Experimentally, SiSe2 (Ibam) has a volume of 28.25 Å³/atom (diffraction). According to rev-vdW-DF2, orthorhombic SiSe$_2$ has a cell volume per atom of 27.7 Å³/atom. According to B3LYP, monoclinic NaNiO$_2$ has a shear modulus of a randomly oriented polycrystal of 79.2 GPa, an isotropic Young's modulus of 195 GPa, an aggregate Poisson's ratio of 0.229, a second-order elastic constant C$_{11}$ of 195 GPa, a second-order elastic constant C$_{12}$ of 69.7 GPa and a second-order elastic constant C$_{13}$ of 49.5 GPa. At the r²SCAN level, TaW2Cr (space group Imm2) shows a frequency of the lowest Γ-point optical mode (negative values denote imaginary frequencies) of 153.4 cm^-1. According to rVV10, 1T-NbS2 (space group P-3m1) (at 0.5 GPa) has a cell volume per atom of 19.7 Å³/atom. At the r²SCAN level, KLi$_2$Ga$_2$Ge$_2$ (space group #166) shows a highest Ge NQR frequency of 3.28 MHz. According to r²SCAN, RbSr$_2$RuO$_5$ (space group #71) has an energy separation to the next valence band of the same spin of 0.00 eV. According to r²SCAN+rVV10 with HSE06 band edges, GdGaO$_3$(001) with a PrMg(110) overlayer (remark: this method failed a lab check: a barrier's change between two metals on one substrate; 4f levels left out) has an E$_c$ − E$_F$ at the interface of 2.07 eV and an E$_F$ − E$_v$ at the interface of 3.76 eV. At the r²SCAN level, MoSi2-type Hf$_2$Cu (space group #139) shows a number of electrons in occupied 5d states per Hf atom of 3.1, a DOS-weighted average of E − E$_F$ over occupied Hf 5d states of -1.87 eV, a number of electrons in occupied 3d states per Cu atom of 9.6 and a DOS-weighted average of E − E$_F$ over occupied Cu 3d states of -3.53 eV. According to HSE, Al$_2$PBi (space group #122) has a unit cell dimension a of 5.909 Å, a cell length c of 11.67 Å, a density ρ of 4.792 g/cm³, a ⟨d$_{NN}$⟩ of 2.478 Å and a mean interatomic distance between aluminum and its 2 nearest neighbouring atoms of 2.399 Å. According to HSE, Al$_2$TiBr$_8$ (space group #15) has an optical permittivity ε$_{opt}$ of 3.14, a refractive index of 1.77, a birefringence magnitude of 0.086, a normal-incidence reflectivity from ε$_∞$ of 0.077 and a high-frequency polarizability α$_∞$ of 33.3 Å³ per formula unit. At the MACE-MPA-0 (machine-learned potential) level, MnCo$_2$Ni$_5$ (space group #65) (remark: without LO-TO splitting) shows a highest Γ-point phonon frequency of 272 cm^-1. At the r²SCAN+U level, MgNiPdF$_6$ (space group #102) shows an average Mg vibrational frequency ω$_{av}$ of 334 cm^-1, an average Ni vibrational frequency ω$_{av}$ of 232 cm^-1, an average Pd vibrational frequency ω$_{av}$ of 169 cm^-1 and an average F vibrational frequency ω$_{av}$ of 302 cm^-1. At the r²SCAN with HSE06 band edges level, the Sb$_{Ge}$ defect in Rb$_3$AuGe$_4$ (space group #59) (site 4f at 0.55 0.25 0.56, in the growth that favours it most) (remark: further charges may be stable) shows a charge-state +1 formation energy (E$_F$ at the VB maximum) of -0.15 eV. In experiments on Nd3CuGeSe7 (P63), the density is 6.403 g/cm³ (hexagonal, calculated from X-ray cell). According to r²SCAN+rVV10, Nd$_3$CuGeSe$_7$ (space group #173) (remark: 4f levels left out) has an E_above_hull of 0.0 meV/atom and a density ρ of 6.34 g/cm³. At the r²SCAN level, AgGa(SO4)2 (space group C2/m) (remark: without LO-TO splitting) shows a highest Γ-point phonon frequency of 1283 cm^-1. At the a dielectric-dependent hybrid + SOC level, the interface of LaScO$_3$ with Pb$_{0.5}$Ba$_{0.5}$TiO$_3$ (substrate: LaScO$_3$(001)) shows a VBO (LaScO3 − Pb0.5Ba0.5TiO3) of -0.737 eV, a computed bandgap of LaScO$_3$ of 6.168 eV and a computed bandgap of Pb0.5Ba0.5TiO3 of 2.646 eV. According to HSE06 on a learned potential's paths, Ca migration by the vacancy mechanism in CaV2O6 (space group C2/m) (charge: 2, path: the easiest) has a migration barrier E$_m$ of 1.14 eV. At the GGA-PBEsol level, IrCu$_7$ (space group #123) shows a second-order elastic constant C$_{33}$ of 225.3 GPa, a second-order elastic constant C$_{44}$ of 99.63 GPa, a Poisson's ratio (Hill) of 0.357, a longitudinal wave velocity of the polycrystalline aggregate of 4.892 km s⁻¹, a transverse wave speed c$_T$ in a polycrystalline solid of 2.306 km s⁻¹ and a Debye temperature Θ$_D$ from the average sound velocity of 340.0 K. According to r²SCAN+U+rVV10, CsAg2MoCl8 (space group P-1) has a DOS(E$_F$) of 0.22 per eV per atom. According to r²SCAN+U and HSE06, CaLaCrSnO$_6$ (space group #7) (remark: signs depend on the cell's orientation) has a piezoelectric matrix element d$_{11}$ (strain-charge form) of 1.0 pC/N, a piezoelectric matrix element d$_{12}$ (strain-charge form) of -0.7 pC/N, a piezoelectric matrix element d$_{13}$ (strain-charge form) of -0.6 pC/N, a piezoelectric matrix element d$_{15}$ (strain-charge form) of 0.0 pC/N, a piezoelectric matrix element d$_{24}$ (strain-charge form) of 0.2 pC/N and a piezoelectric matrix element d$_{26}$ (strain-charge form) of -0.6 pC/N. At the r²SCAN level, Ca$_3$MoN$_3$ (space group #63) shows a DOS(E$_F$) of 0.046 per eV per atom. At the r²SCAN+rVV10 level, TiGeCl$_6$(11$\bar{2}$0) surface (space group #146) shows a surface energy γ of 0.20 J m-2. According to r²SCAN+rVV10, LiSr$_2$LaTe$_4$ (space group #10) has a computed bandgap of 1.31 eV. At the r²SCAN+rVV10 with HSE06 band edges level, interstitial P in fibrous red P (space group P-1) shows a (+1/0) charge transition level above the VBM of 1.10 eV, a (+1/0) charge transition level below the CBM of 1.24 eV, a (0/-1) charge transition level above the VBM of 1.12 eV and a (0/-1) charge transition level below the CBM of 1.22 eV.